We ran B3LYP on orthorhombic tantalum(V) nitride (r2SCAN-optimized structure) and found that its calculated band gap is 2.6 eV.
When intermetallic IrSn₄ (Ccce) is calculated with optB86b-vdW, the calculated band gap is 0.0 eV. Experimentally, IrSn4 (I41/acd) has a band gap of 0 eV (a metal, no gap).
We ran Boltzmann equation in the hybrid HSE06 on CuPd3O4 (Pmna) (temperature: 300) (remark: without scattering by spins) and found that its mean lattice thermal conductivity in HSE06 at 300 K is 73.9 W/(m K), its lattice thermal conductivity in its worst direction at 300 K by the Boltzmann equation in HSE06 is 67.00 W/(m K) and its ratio of the best direction's lattice thermal conductivity to the worst's at 300 K by the Boltzmann equation in HSE06 is 1.16.
We ran hybrid DFT (HSE06) on the zinc molybdenum oxide ZnMo₂O₇ (P2₁) and found that its electronic permittivity is 2.96, its refractive index is 1.72, its birefringence is 0.082, its reflectance below the gap is 0.070 and its electronic polarisability is 17.1 Å³ per formula unit.
When Cu₂LiS₄Sb (I4̄2m) is calculated with hybrid DFT (HSE06), the volume is 20 Å³/atom.
When Si (silicon) (Ia3̄) (under uniaxial strain of +1.2% in the [001] direction) is calculated with DFT (LDA), the volume is 18 Å³/atom. In experiments on unstrained Si (Ia-3), the volume is 18.26 Å³/atom (diffraction).
We ran DFT (r2SCAN) on Ag₅O₄Te (C2/m) and found that its electrons per atom (filled shells, Ag 4d) is 9.9, its band centre from the Fermi level (filled shells, Ag 4d) is -4.03 eV, its electrons per atom (filled shells, Te 5s) is 0.8, its band centre from the Fermi level (filled shells, Te 5s) is -11.60 eV, its electrons per atom (filled shells, Te 5p) is 1.3 and its band centre from the Fermi level (filled shells, Te 5p) is -7.54 eV.
When electron transport in SSeZr (P3m1) is calculated with HSE06+SOC, the Seebeck coefficient at 300 K (doping 1e+18 per cm³) is -590 μV/K, the Seebeck coefficient at 300 K (doping 1e+19 per cm³) is -393 μV/K, the Seebeck coefficient at 300 K (doping 1e+20 per cm³) is -206 μV/K and the Seebeck coefficient at 300 K (doping 1e+21 per cm³) is -79 μV/K.
We ran DFT (r2SCAN) on intermetallic Ru₄CuGa₅ (P4/mmm) and found that its reflectance (450 nm) is 44 %, its reflectance (550 nm) is 41 %, its reflectance (633 nm) is 41 % and its reflectance (650 nm) is 41 %.
We ran r2SCAN+U on O₁₂P₃TiWZn (R3c) and found that its bulk modulus is 137 GPa.
When Ba₂Sb₄Si (I4̄2d) (temperature: 300, bands: hse06, carriers: holes, doping: 19) is calculated with phonons at Γ and the response to a field (r2SCAN), the static permittivity, as AMSET was given it is 22.2 and the polar phonon's effective energy is 11 meV.
We ran DFT (r2SCAN) on intermetallic Ta₃W₂Al (P4/mmm) and found that its calculated band gap is 0.0 eV.
When the strontium platinum boride SrPt₆B₂ (P6/mmm) is calculated with DFT (r2SCAN), the mean Bader charge (Sr) is 1.43 e, the mean Bader charge (Pt) is -0.40 e and the mean Bader charge (B) is 0.50 e.
When CaSnAs (P4/nmm) is calculated with r2SCAN+rVV10, the bulk modulus is 49 GPa.
We ran r2SCAN+rVV10 on intermetallic YCo (R3̄m) and found that its formation energy is -0.1 eV/atom.
We ran DFT (r2SCAN) on amorphous Fe₀.₇₅P₀.₁₃Ta₀.₁₂ (remark: a learned potential made the glass) and found that its density is 8.936 g/cm³, its mean coordination is 12.455, its mean bond length is 2.621 Å and its formation energy is -0.064 eV/atom.
We ran DFT (r2SCAN) on the lithium mercury aluminum fluoride Li₂HgAlF₈ (Cmmm) and found that its mean Bader basin volume (Li) is 3.0 Å³, its mean Bader basin volume (Hg) is 15.9 Å³, its mean Bader basin volume (Al) is 3.0 Å³ and its mean Bader basin volume (F) is 13.5 Å³.
When the mercury zinc telluride Hg₂ZnTe₃ (Cc) is calculated with r2SCAN+rVV10, the field gradient Vzz (Zn) is -0.38 ×10²¹ V/m², the field gradient's asymmetry (Zn) is 0.41, the quadrupole coupling size (Zn) is 1.13 MHz and the highest NQR line (Zn) is 0.328 MHz.
We ran DFT (r2SCAN) on the terbium cobalt germanide Tb₂Co₃Ge₅ (Ibam) and found that its formation energy is -0.5 eV/atom.
When intermetallic Mo₃Rh₂Pt (P6̄m2) is calculated with MACE-MPA-0 (machine-learned potential), the lowest optical phonon at the zone centre (negative if imaginary) is 64.27 cm⁻¹.
When mobile holes (h⁺) in SnO (tin monoxide) (Cmce) is calculated with r2SCAN+SOC, the Seebeck coefficient at 900 K (doping 1e+18 per cm³) is 735 μV/K, the Seebeck coefficient at 900 K (doping 1e+19 per cm³) is 537 μV/K, the Seebeck coefficient at 900 K (doping 1e+20 per cm³) is 343 μV/K and the Seebeck coefficient at 900 K (doping 1e+21 per cm³) is 170 μV/K.
We ran DFT (r2SCAN) on the barium iridium oxide Ba₃IrO₆ (C2/m) and found that its energy above hull is 0.0 meV/atom, its cohesive energy is 5.25 eV/atom, its density is 6.91 g/cm³ and its formation energy with spin-orbit coupling is -2.234 eV/atom.
When Ni₂N (dinickel nitride) (P4/mmm) is calculated with DFT (r2SCAN), the formation energy is 0.1 eV/atom.
We ran DFT (r2SCAN) on intermetallic LaPdAu₂ (Cmcm) and found that its states at Fermi level with spin-orbit coupling is 0.34 per eV per atom.
We ran r2SCAN+U+rVV10 on MnF (manganese monofluoride) (P4̄m2) and found that its volume is 16 Å³/atom.
We ran DFT (r2SCAN) on intermetallic Fe₅NiPt₂ (Pbam) and found that its electrons per atom (filled shells, Fe 3d) is 6.6, its band centre from the Fermi level (filled shells, Fe 3d) is -2.97 eV, its electrons per atom (filled shells, Ni 3d) is 8.8, its band centre from the Fermi level (filled shells, Ni 3d) is -2.05 eV, its electrons per atom (filled shells, Pt 5d) is 9.1 and its band centre from the Fermi level (filled shells, Pt 5d) is -4.00 eV.
We ran DFT (r2SCAN) on LaAu3Al2 (Cmmm) and found that its states at the Fermi level per eV per atom of its element (La 5d) is 0.83, its states at the Fermi level per eV per atom of its element (La 4f) is 0.095, its states at the Fermi level per eV per atom of its element (Au 5d) is 0.087 and its states at the Fermi level per eV per atom of its element (Al 3p) is 0.39.
We ran r2SCAN+rVV10 on C₁₉H₁₃CoNO₅ (C2/c) and found that its hole mass (along b) is 19 m_e and its hole mass (along a) is 40 m_e.
We ran DFT (r2SCAN) on intermetallic BaSn (Cmcm) and found that its states at Fermi level with spin-orbit coupling is 0.25 per eV per atom.
When K3InSi2O7 (P63/mmc) is calculated with DFT (r2SCAN), the calculated least direct gap is 3.91 eV.
We ran PET-OMAD-S (machine-learned potential) on intermetallic LaRuGa₅ (P4/mmm) (remark: without LO-TO splitting) and found that its highest zone-center phonon frequency is 234 cm-1.
We ran DFT (r2SCAN) on the calcium bismuth scandium oxide CaBiSc₂O₆ (R3) and found that its distance to the next valence band of its spin is 1.05 eV.